First-principles data

With DFT (PBEsol), we obtain for cubic K3Bi (space group Fm-3m) a calculated smallest direct gap of 0.256 eV.
With DFT (LDA), we obtain for BAlP2 (space group No. 160) a calculated smallest direct gap of 1.551 eV.
With HSE06@PBE, we obtain for LiBSiO4 (space group I-4) a calculated smallest direct gap of 8.784 eV.
With HSE06@PBE, we obtain for O3-NaRhO2 (space group No. 166) (-4.5% biaxial strain parallel to (0001), zero out-of-plane strain) a calculated smallest direct gap of 3.343 eV. In experiments on unstrained NaRhO2 (R-3m), the band gap is 1.8 eV (298 K, UV-vis diffuse reflectance).
Calculations on Al2AsSb (space group P-4m2) (+1.5% biaxial strain in the (001) plane, other dimensions held) with DFT (PBE) yield a calculated smallest direct gap of 0.806 eV.
Calculations on hexagonal ZnTe (space group No. 186) (+2.4% strain applied along the [0001] axis) with hybrid DFT (HSE06) yield a calculated smallest direct gap of 2.137 eV. Measurements on ZnTe (P63mc) find a band gap of 2.3 eV (nanostructure, micro-photoluminescence of single nanowires at room temperature).
With HSE03, we obtain for antifluorite Mg2Si (+2.4% strain applied along the [111] axis) a calculated smallest direct gap of 2.150 eV. Experimentally, unstrained Mg2Si (Fm-3m) has a smallest direct gap of 2.17 eV.
Calculations on fluorite-type SrCl2 with PBE+D3 yield a calculated smallest direct gap of 5.508 eV. Experimentally, it has a band gap of 7.5 eV (Cl K and L2).